Calculated properties

## CsBSe3(001) surface (P21/c), t_film = 6.1 Å
HSE06@PBE results
CBM depth below vacuum: 2.6 eV

## BiNbO4 (Cmcm)
DFT (r2SCAN) results
computed smallest direct gap: 2.89 eV
experimental value: BiNbO4 (P-1): band gap = 3.36 eV (powder, diffuse reflectance)

## gold sulfide Au2S (Pn-3m), P = 2 GPa
HSE06+D3(BJ) results
computed Eg (direct): 2.816 eV

## hafnium zirconium carbide HfZrC (R3m)
DFT (r2SCAN) results
N(E) within ~0.2 eV of EF: 0.545 states/eV per atom
average band velocity magnitude at EF: 3.839 10⁵ m/s

## yttrium germanide YGe (Pnma)
PBEsol with the coupling to phonons results
Sommerfeld coefficient: 2.71 mJ/(mol K²)

## Mg4SbBr5 (C2/m)
r²SCAN+rVV10 with independent particles and HSE06's gap, where absorption reaches 1 per μm results
remark: by direct transitions alone, 0.39 eV above the indirect gap
photon energy at α = 1 × 10⁴ cm⁻¹: 1.35 eV

## silver osmium oxide AgOsO3 (Fd-3m)
DFT (PBEsol) results
E_f: -0.7 eV atom⁻¹

## thallium scandium telluride TlScTe2 (R-3m), temperature: 600, bands: hse06, carriers: electrons, doping: 19
AMSET without the carriers' screening of phonons (r²SCAN's bands fitted to HSE06's, with spin-orbit coupling) results
AMSET-predicted Seebeck coefficient α at 600 K for 10¹⁹ cm⁻³ electron doping: -346 uV/K
AMSET power factor at 600 K and optimal electron doping: 18.6 μW/(cm K²)
maximum n-type thermoelectric figure of merit at 600 K for an assumed κL: 0.79

## WC-type TaN, +2.25% [1-100] uniaxial strain
PET-OMat-S (machine-learned potential) results
wavenumber of the lowest-lying optical phonon at the Brillouin zone centre (negative if imaginary): 478.6 cm⁻¹

## Ca6Y2NiPt intermetallic (Amm2)
DFT (r2SCAN) results
computed band gap: 0.0 eV

## B1 LaSb, -1% (001) biaxial strain
DFT-LDA results
remark: doubtful
N(E) within ~0.2 eV of EF: 0.169 states/eV per atom

## chalcopyrite LiInTe2
DFT (r2SCAN) results
hydrostatic piezoelectric strain constant: 0.0 pC/N
largest shear piezoelectric strain constant: 3.2 pC/N
highest piezoelectric coupling k² for thickness-shear vibration: 0.2 %

## Si2OBr2 (C2/m)
r²SCAN+D4 results
D_calc: 2.87 g cm⁻³
decomposition energy (negative if stable): 166 meV per atom

## wurtzite BAs (P63mc)
DFT (PBEsol) results
remark: without LO-TO splitting
top zone-centre optical mode: 702 cm⁻¹
experimental value: BAs (zinc blende, F-43m): highest zone-centre phonon = 698 cm⁻¹ (single crystal, 294 K, Raman spectroscopy)

## MoTeO6 (Pc)
DFT (r2SCAN) results
electronic dielectric constant: 5.56
lowest optic-mode frequency ω_opt,min: 83 cm⁻¹
highest zone-centre vibrational frequency including the LO shift: 1037 cm⁻¹
maximum principal refractive index n_max: 2.49
largest principal Born effective charge of Mo: 8.26 e

## TiN/1.8 nm HfO2/0.7 nm SiO2 gate stack (cap plane: 1 Ga, O-plane vacancies: 3, contact-plane vacancies: 4)
r²SCAN results
threshold voltage Vth: 0.0408 V
log10 of the gate leakage current density: -2.77 A/cm²
EWF: 4.25 eV

## SrCaRhH6 (F-43m)
DFT (PBEsol) results
volume per atom: 11 Å³/atom

## yttrium copper oxide YCu2O4 (I41/a)
r²SCAN+rVV10 results
Cu EFG Vzz: -9.37 10²¹ V/m²
asymmetry parameter of the electric field gradient at the copper site: 0.18
⁶³Cu NQR frequency: 25.05 MHz
quadrupolar coupling constant CQ of copper-63: 49.84 MHz

## tantalum molybdenum boride Ta2MoB2 (P4/mbm)
DFT (r2SCAN) results
volume per atom: 12 Å³/atom

## magnesium nickel hydride Mg2NiH6 (Fm-3m)
DFT (PBE) results
volume per atom: 7 Å³/atom

## 2H-SiC, P = 2 GPa
DFT (PBEsol) results
computed band gap: 2.1 eV
experimental value: SiC (2H, P63mc) at ambient pressure: band gap = 3.2 eV

## Sr2InSbO6 (P21/c)
DFT (r2SCAN) results
total magnetic moment per atom: 0.0 μ_B/atom

## BaCuBi intermetallic (P63/mmc)
r²SCAN+rVV10 results
volume per atom: 30 Å³/atom
experimental value: volume = 30.43 Å³/atom (diffraction)

## molybdenum tin sulfide MoSn2S6 (R-3), free-standing 2D crystal, 2-layer slab
rev-vdW-DF2 results
remark: doubtful: the cells may differ in a second way, such as a distortion that only some of them made, so their differences needn't come from the stated change
cleavage energy Ecl: 0.3 J m-2